Task: estimate the DFT-r2SCAN result for ZnInCrSe₄ (zinc indium chromium selenide) (Imma, #74).
Answer: maximum spin moment within an atomic sphere 2.94 μB and altermagnetic stabilisation energy, min E_other − min E_AM -31 meV per magnetic atom

Q: What does DFT-r2SCAN give for CrGe (chromium monogermanide) (P2₁3, #198)?
A: The maximum spin moment within an atomic sphere is 2.66 μB, the avg. spin splitting (VBM − 1 eV to VBM) is 0.056 eV, the mean spin-splitting energy over the first 1 eV of the unoccupied bands is 0.073 eV, the maximal spin polarization P of the charge current is 19 % and the altermagnetic stabilisation energy, min E_other − min E_AM is 5.0 meV per magnetic atom.

Task: estimate the DFT-r2SCAN result for PdV3S6 (P-1).
Answer: maximum spin moment within an atomic sphere 1.32 μB

Q: What does DFT-r2SCAN give for Bi₄FeS₇ (bismuth iron sulfide) (C2/m, #12)?
A: The maximum spin moment within an atomic sphere is 3.38 μB.
As measured, it has an ordered moment of 4.39 μB (monoclinic C2/m, for Fe, 6 K, neutron powder diffraction).

Task: estimate the r²SCAN+rVV10 result for SrIn₂PaCl₈ (strontium indium protactinium chloride) (Pmmm, #47).
Answer: maximum spin moment within an atomic sphere 0.93 μB

Task: estimate the r²SCAN+U result for NiTe₆O₁₃ (R-3, #148).
Answer: maximum spin moment within an atomic sphere 1.72 μB

Q: What does DFT-r2SCAN give for Mn₃Al₂Ge (manganese aluminum germanide) (Cmmm, #65)?
A: The maximum spin moment within an atomic sphere is 3.24 μB.

Q: What does DFT-r2SCAN give for Cs4RhO5 (I4)?
A: The maximum spin moment within an atomic sphere is 1.11 μB.

Q: What does DFT-r2SCAN give for FeGaGe (iron gallium germanide) (Fddd, #70)?
A: The maximum spin moment within an atomic sphere is 1.95 μB, the avg. spin splitting (VBM − 1 eV to VBM) is 0.137 eV, the mean spin-splitting energy over the first 1 eV of the unoccupied bands is 0.19 eV, the maximal spin polarization P of the charge current is 14 % and the altermagnetic stabilisation energy, min E_other − min E_AM is 14 meV per magnetic atom.

Task: estimate the r²SCAN+rVV10 result for C₂₄H₂₄Cl₆Cu₂N₄O₈ (P-1, #2).
Answer: maximum spin moment within an atomic sphere 0.67 μB

Task: estimate the DFT-r2SCAN result for GdC₂ (gadolinium dicarbide) (I4/mmm, #139).
Answer: maximum spin moment within an atomic sphere 6.93 μB

Q: What does DFT-r2SCAN give for Mn₂Pd₃Ga intermetallic (Cmmm, #65)?
A: The maximum spin moment within an atomic sphere is 4.21 μB.

Task: estimate the r²SCAN+U+rVV10 result for RbWOBr₄ (C2/m, #12).
Answer: maximum spin moment within an atomic sphere 0.44 μB

Q: What does DFT-r2SCAN give for UCu₄Au intermetallic (F-43m, #216)?
A: The maximum spin moment within an atomic sphere is 2.25 μB.

Q: What does r²SCAN+rVV10 give for Ba₂MnHfTe₅ (barium manganese hafnium telluride) (Cmc2₁, #36)?
A: The maximum spin moment within an atomic sphere is 4.23 μB and the altermagnetic stabilisation energy, min E_other − min E_AM is -28 meV per magnetic atom.

Task: estimate the r²SCAN+rVV10 result for Rb2MnSe2S (P-1).
Answer: maximum spin moment within an atomic sphere 2.74 μB